Simulation summary

formula, symmetry, case, method, remark, result, lab value
Tl2TiO3, #62, temperature: 300, r²SCAN+U, -, "lattice thermal conductivity along the most conductive direction at 300 K (BTE, r2SCAN+U) 1.64 W m-1 K-1; directionally averaged isotopically pure lattice thermal conductivity κ_lat at 300 K from the Boltzmann transport equation with r²SCAN+U 1.12 W m-1 K-1; r2SCAN+U BTE 4ph share of heat-carrying phonon scattering at T = 300 K 17.4 %; r2SCAN+U BTE phonon MFP at 50% thermal conductivity accumulation at 300 K 6.0 nm; r2SCAN+U phonon thermal conductivity in the a direction at 300 K from Boltzmann transport theory 0.82 W m-1 K-1; κ_lat,b (300 K, BTE, r²SCAN+U) 1.64 W m-1 K-1", -
low-pressure magnesium boron nitride, -, "neutral point defect V_B, B-rich regime", DFT-r2SCAN, -, unrelaxed defect formation energy 8.14 eV; Δμ_tot 1 Bohr magnetons, -
diamond cubic silicon, #227, "point defect C_i, under the most favorable growth conditions for the defect", r²SCAN with HSE06 band edges, -, formation energy with the Fermi level at midgap 4.17 eV, -
CuAgB2S4, I-4, -, DSH, -, computed energy gap 3.3 eV, -
Cs2AuGaH6, #8, -, DFT-PBEsol, -, ΔEf -0.2 eV atom⁻¹, -
TaRu3Al2, P4/mmm, -, DFT-r2SCAN, -, EFG Vzz (Ta) 6.12 ×10²¹ V/m²; (Vxx − Vyy)/Vzz at the Ta site 0.00; magnitude of the Ta quadrupole coupling constant 469 MHz; highest pure quadrupole resonance frequency of tantalum 101 MHz; EFG Vzz (Al) -0.29 ×10²¹ V/m²; (Vxx − Vyy)/Vzz at the Al site 0.00, -
Zr2ON2, #73, -, DFT-r2SCAN, -, ΔEf -2.4 eV atom⁻¹, -
Rb2AuTlF6, #225, lattice parameters set to Rb2AgTlF6 values, vdW-DF2, -, electronic DOS in a window of about ±0.2 eV centered on the Fermi energy 0.247 states/eV per atom, -
Ni2NbIn, #225, -, DFT-r2SCAN, -, 3d-projected electron count per Ni site in the occupied bands 8.9; occupied Ni 3d band center relative to the Fermi level -2.05 eV; 4d-projected electron count per Nb site in the occupied bands 4.4; occupied Nb 4d band center relative to the Fermi level -2.83 eV; 5s-projected electron count per In site in the occupied bands 1.1; occupied In 5s band center relative to the Fermi level -7.15 eV, -
K2TbTmO4, #10, -, r²SCAN shifted to the HSE06 gap, 4f levels left out, threshold energy for direct absorption of 1 per micrometer 5.74 eV; computed onset–gap separation (E_onset − E_gap) 0.22 eV; threshold energy for direct absorption of 10 per micrometer 5.92 eV; direct absorption coefficient at 589 nm 0.00 per μm; theoretical maximum power conversion efficiency of a 0.5 μm thick solar cell from direct absorption 0.0 %, -
GaN covered by a-La0.7Lu0.3O1.09N0.27, -, -, r²SCAN with hybrid band edges, a learned potential made the glass; this method failed a lab check: barrier for electrons, conduction-band offset ΔEc (La0.7Lu0.3O1.09N0.27 relative to GaN) 0.863 eV, -
GdOsB4, #55, -, DFT-r2SCAN, -, total DOS at the Fermi energy calculated with SOC 0.14 per eV per atom, -
ordered Cd0.5Zn0.5Se, #8, -, r²SCAN+rVV10 and r²SCAN, -, elastic constant C11 98.9 GPa; elastic constant C12 37.0 GPa; elastic constant C13 46.0 GPa; elastic constant C22 92.1 GPa; elastic constant C23 49.1 GPa; elastic constant C33 90.1 GPa, -
Cs2O (0001) on top of Ca2SnO4 (010), -, -, r²SCAN+rVV10 with HSE06 band edges, -, valence band offset ΔEv (positive if lower in Ca2SnO4) 2.22 eV; conduction band offset ΔEc (positive if lower in Ca2SnO4) 0.01 eV, -
PdAg4Zn5(110) surface, #123, d_slab = 8.8 Å, DFT-r2SCAN, -, computed energy gap 0.0 eV, -
Co2Al2Si, #164, -, DFT-HSE06, -, lowest zone-centre optic mode frequency (negative when imaginary) 240.6 cm-1, -
ZrAl2Si, #119, -, DFT-r2SCAN, -, 4d-projected electron count per Zr site in the occupied bands 3.6; occupied Zr 4d band center relative to the Fermi level -2.86 eV; 3p-projected electron count per Al site in the occupied bands 1.9; occupied Al 3p band center relative to the Fermi level -4.64 eV; 3p-projected electron count per Si site in the occupied bands 2.8; occupied Si 3p band center relative to the Fermi level -4.16 eV, -
R-3m KYS2(0001) on R-3m NaYS2(0001), -, -, r²SCAN+rVV10 with HSE06 band edges, -, valence band offset ΔEv (positive if lower in NaYS2) -0.00420 eV; conduction band offset ΔEc (positive if lower in NaYS2) 0.0660 eV, -
L12 Pt3Sn, Pm-3m, -, DFT-PBEsol, -, V/N 16 Å3/atom, volume 16.00 Å³/atom (diffraction)
Zr2TiS2Se4, #156, (0001) plane strained biaxially by -2%, r²SCAN+D3(BJ)-ATM, -, electronic DOS in a window of about ±0.2 eV centered on the Fermi energy 0.111 states/eV per atom; E_strained − E_unstrained 9.016 meV/atom; ⟨σ∥⟩ (tension positive) -3.006 GPa, -
LiPu4F10, #2, -, DFT-r2SCAN, -, computed energy gap 0.0 eV, -
La2MnRh4B4, #69, "double counting: fixed, bands: r2scan, kelvin: 600", r²SCAN+DMFT at 600 K with a fixed double counting, -, magnetic-ion contribution to the states at the poorer edge of the DMFT gap (0 if there is no gap or a wide band sets it) 0.00 %, -
La3Rh4Ge4, #217, -, DFT-r2SCAN, -, EFG Vzz (Ge) -12.0 ×10²¹ V/m²; (Vxx − Vyy)/Vzz at the Ge site 0.00; magnitude of the Ge quadrupole coupling constant 56.7 MHz; highest pure quadrupole resonance frequency of germanium 9.46 MHz, -
BaZrF6, Cmme, +1.5% biaxial strain in the (001) plane, DFT-HSE06, -, lowest zone-centre optic mode frequency (negative when imaginary) 40.59 cm-1, -